First-principles data

crystal  space group  case  experiment  functional  remark  result
FeNi (001)/Nb2Se (001) junction  -  -  -  r²SCAN+rVV10  -  work of separation 2.25 J/m²; shortest distance across 2.38 Å; contact potential 0.88 eV
Ti-Nb-Pt-Al compound TiNb2Pt4Al  No. 166  -  -  DFT-r2SCAN  -  density of states within about 0.2 eV of the Fermi level 0.733 states/eV per atom
NdCoSi3 (neodymium cobalt silicide)  No. 107  -  -  DFT-r2SCAN  metallic, and in good metals electrons carry most of the heat  electronic thermal conductivity by Wiedemann Franz at 300 K 29 W/(m K); bulk over shear modulus 1.65; longitudinal sound speed 6.23 km/s; transverse sound speed 3.61 km/s; mean sound speed 4.00 km/s; Debye temperature 471 K; minimum lattice thermal conductivity 1.2 W/(m K)
UHIBr  No. 160  -  -  r²SCAN+rVV10 shifted to the HSE06 gap  -  calculated onset above band gap 0.03 eV; onset of direct absorption at 10 per μm 2.45 eV; direct absorption at 589 nm 0.00 per μm; efficiency of an ideal solar cell 0.5 μm thick by direct absorption 18.2 %
SrZn2Ge2 (strontium zinc germanide)  No. 129  (100) slab, 8.7 Å thick film  -  DFT (LDA)  -  density of states within about 0.2 eV of the Fermi level 0.332 states/eV per atom
amorphous La2Si2O7  -  interstitial H, mean over sites  -  DFT-HSE06  this method failed its lab check; a learned potential made the glass  effective correlation energy U (charge 0) -2.98 eV
KPrPdO3  C2/m  at 300 K  -  DFT-r2SCAN  -  lattice thermal conductivity within one 100 nm grain (a) 3.4 W/(m K); lattice thermal conductivity within one 100 nm grain (b) 4.1 W/(m K); lattice thermal conductivity within one 100 nm grain (c) 1.2 W/(m K)
Sr-Zn-Ga compound Sr2Zn3Ga  No. 69  -  -  DFT-r2SCAN  -  states at the Fermi level 0.64 per eV per atom
La-Ir-Pt-Sn compound La3IrPt2Sn3  No. 189  -  -  DFT-r2SCAN  -  unscreened plasma energy of free electrons 2.77 eV; least unscreened plasma energy over polarisations 2.38 eV; lowest plasmon 13.66 eV; sunlight absorbed by an opaque piece 51 %; daylight through a 10 nm film 26 %; width of hyperbolic range 0.00 eV
Ca5As3 (calcium arsenide)  No. 193  (0001) slab, half a plane of Ca termination above Ca3As3  -  r²SCAN+rVV10  -  work function 1.88 eV
NbCo4Cu  F-43m  -  -  DFT-r2SCAN  -  bulk modulus 190 GPa
Ca4AlN (calcium aluminum nitride)  No. 63  -  -  r²SCAN+rVV10  -  formation energy -0.56 eV per atom
AuAsF6  No. 216  -  -  r²SCAN shifted to the HSE06 gap  -  refractive index at long wavelengths 1.53; electronic permittivity 2.34; refractive index at 589 nm 1.55; Abbe number 38; onset of direct absorption at 1 per μm 3.76 eV; calculated onset above band gap 0.67 eV
ThRu2Si2 (thorium ruthenium silicide)  No. 139  dilute P dopant  -  DFT-r2SCAN  it replaces Si  heat of solution at saturation -0.13 eV; change of volume -2.3 Å³ per solute atom
Ca2CrPt4Ge3 (calcium chromium platinum germanide)  No. 115  -  -  DFT-r2SCAN  -  electrons per atom (filled shells, Cr 3d) 5.0; band centre from the Fermi level (filled shells, Cr 3d) -1.85 eV; electrons per atom (filled shells, Pt 5d) 9.1; band centre from the Fermi level (filled shells, Pt 5d) -3.96 eV; electrons per atom (filled shells, Ge 4s) 1.5; band centre from the Fermi level (filled shells, Ge 4s) -9.33 eV
C6H9ClN2O2  No. 15  -  -  r²SCAN+rVV10  -  nearest neighbours (H–Cl) 1.99 Å
LiH2C5O4  P-1  at 300 K  -  DFT-r2SCAN  -  cubic forces at classical thermal displacements percent of harmonic 12
Fe-Al compound Fe3Al  No. 194  -  -  DFT-r2SCAN  -  mean Bader charge (Fe) -0.44 e; mean Bader charge (Al) 1.32 e
Cu2ZnSiS4  No. 31  uniaxial strain ε = -0.75% along [001]  unstrained Cu2ZnSiS4 (Pmn21): volume = 18.26 Å³/atom (296 K, diffraction)  DFT-r2SCAN  -  volume 17.8 Å³ per atom
Zr5Te4 (110) on a Ba2Bi2O5 (100) substrate  -  -  -  r²SCAN+rVV10 with HSE06 band edges  this method failed a lab check: a barrier's change between two metals on one substrate  electron barrier -0.0554 eV; hole barrier 2.78 eV
RbScO2 (rubidium scandium oxide)  No. 194  -  -  DFT-r2SCAN  -  net magnetic moment 0.00 μB per atom
MgLi2SiTe4  No. 121  -  -  SCAN  -  volume 30.2 Å³ per atom
SrCuO2 (strontium copper oxide)  No. 63  -  -  r²SCAN+U+rVV10  -  formation energy -2.00 eV per atom
calcium ferrite-type MgAl2O4  -  Cl(O), Wyckoff 4c, x = 0.3, y = 0.25, z = 0.83, in the chemical potential limit that most favors the defect  -  r²SCAN with HSE06 band edges  further charges may be stable  formation energy with Fermi level at valence band top (charge +1) -1.07 eV; formation energy with Fermi level at valence band top (charge -1) 13.85 eV